{"formula": "hexagonal MgBH5", "sg": "P6_1", "xc": "a learned potential, harmonic, at constant volume, on a structure that the potential relaxed and DFT didn't", "harmonic vibrational heat capacity at T = 298 K using a machine-learning force field (MLFF) [J/(mol K)]": 74.2}
{"formula": "B1 LiBr", "experiment": "linear thermal expansion coefficient 49 10⁻⁶/K (rock-salt), Grüneisen parameter 1.7 (298.15 K, thermodynamic), heat capacity 49 J/(mol K) (rock salt, 295 K), standard entropy 74.27 J/(mol K) (298.15 K)", "xc": "PET-OMAD-S (machine-learned potential)", "directionally averaged linear coefficient of thermal expansion (CTE) at 300 K [ppm/K]": 38.50, "macroscopic Grüneisen parameter at 300 K": 1.739, "Cp (300 K) [J/(mol K)]": 49.96, "S at 298.15 K [J/(mol K)]": 72.48}
{"formula": "defect chalcopyrite Al2HgSe4", "xc": "PBEsol", "lowest optical-branch frequency at the BZ center (negative for an imaginary mode) [cm^-1]": 50.05, "directionally averaged linear coefficient of thermal expansion (CTE) at 300 K [ppm/K]": 8.813, "macroscopic Grüneisen parameter at 300 K": 0.640, "Cp (300 K) [J/(mol K)]": 161.84, "S at 298.15 K [J/(mol K)]": 255.15}
{"formula": "rhombohedral Al2Zr3C4", "sg": "R-3m", "xc": "PET-MAD, harmonic, at constant volume, on a structure that the potential relaxed and DFT didn't", "harmonic vibrational heat capacity at T = 298 K using a machine-learning force field (MLFF) [J/(mol K)]": 166.5}
{"formula": "orthorhombic TaO5P", "sg": "Imm2", "xc": "a learned potential, harmonic, on a structure that the potential relaxed and DFT didn't", "edge ratio ν_high/ν_low of the lowest-lying vibrational band gap predicted by an ML potential (1 for a gapless spectrum)": 1.03, "zero-point energy from a machine-learned potential [meV atom⁻¹]": 92.5, "vibrational entropy at 298 K from a machine-learning potential [J/(mol K)]": 111.3}
{"formula": "WP2", "sg": "Cmc21", "experiment": "Sommerfeld coefficient 1.5 mJ/(mol K²) (at low temperatures, by heat capacity, on single crystals)", "xc": "PBEsol with the coupling to phonons", "electronic specific heat coefficient γ [mJ/(mol K²)]": 1.63}
{"formula": "orthorhombic IrSbS", "sg": "Pmn2_1", "case": "temperature: 300", "xc": "self-consistent phonons (a learned potential corrected by PBEsol, on DFT's structure as the potential relaxed it when warm)", "vibrational entropy at 300 K (SCPH, PBEsol-corrected ML potential) [J/(mol K)]": 85.8, "SCPH phonon stabilisation temperature with an interatomic potential corrected to PBEsol [K]": 0.0}
{"formula": "hexagonal AgKS", "sg": "P-6m2", "case": "element: K", "xc": "r²SCAN, harmonic", "upper edge divided by lower edge of the lowest-frequency gap in the r2SCAN phonon spectrum (set to 1 without a gap)": 1.07, "r2SCAN zero-point vibrational energy [meV atom⁻¹]": 24.4, "entropy of lattice vibrations at 298 K at the r2SCAN level [J/(mol K)]": 122.7, "average vibrational frequency of K (r2SCAN) [cm^-1]": 112, "⟨F⟩_K (r²SCAN) [N/m]": 30, "1D u_rms(K) at 0 K (r2SCAN) [angstrom]": 0.0645}